DFT (PBEsol) run on wurtzite MgSe (P63mc) finished: transverse sound velocity vt of the polycrystalline aggregate = 2.102 km/s, θD from the mean sound velocity = 237.4 K
PET-OMat-S (machine-learned potential) run on Ag₃AlS₄ (silver aluminum sulfide) (Pc) finished: transverse sound velocity vt of the polycrystalline aggregate = 1.554 km/s, θD from the mean sound velocity = 185.9 K
PET-OMAD-S (machine-learned potential) run on Ir-Rh-Pt compound IrRhPt₁₀ (C2/m) finished: transverse sound velocity vt of the polycrystalline aggregate = 1.893 km/s, θD from the mean sound velocity = 259.1 K
DFT (PBEsol) run on SrLuAgSe₃ (strontium lutetium silver selenide) (C2/m) finished: transverse sound velocity vt of the polycrystalline aggregate = 2.004 km/s, θD from the mean sound velocity = 229.0 K
DFT (PBEsol) run on UAgSi (uranium silver silicide) (P6₃/mmc) finished: transverse sound velocity vt of the polycrystalline aggregate = 2.105 km/s, θD from the mean sound velocity = 267.7 K
r2SCAN meta-GGA run on LaY₃Si₄ (lanthanum yttrium silicide) (Amm2) finished: transverse sound velocity vt of the polycrystalline aggregate = 3.561 km/s, θD from the mean sound velocity = 413.2 K
DFT (PBEsol) run on BaNiBiO₆ (barium nickel bismuth oxide) (P312) finished: transverse sound velocity vt of the polycrystalline aggregate = 1.911 km/s, θD from the mean sound velocity = 259.6 K
DFT (PBEsol) run on LuYO3 (P2/m) finished: transverse sound velocity vt of the polycrystalline aggregate = 2.495 km/s, θD from the mean sound velocity = 356.6 K
DFT (PBEsol) run on Mn₃Co₄Ge (manganese cobalt germanide) (I4/mmm) finished: transverse sound velocity vt of the polycrystalline aggregate = 3.539 km/s, θD from the mean sound velocity = 525.4 K
r2SCAN meta-GGA run on tellurium (R-3) finished: transverse sound velocity vt of the polycrystalline aggregate = 1.340 km/s, θD from the mean sound velocity = 131.8 K; vs measured: Te (P3221): transverse speed of sound = 1.41 km/s (polycrystal, 98% dense, ultrasonic pulse-echo); Te (trigonal, P3121): Debye temperature = 153 K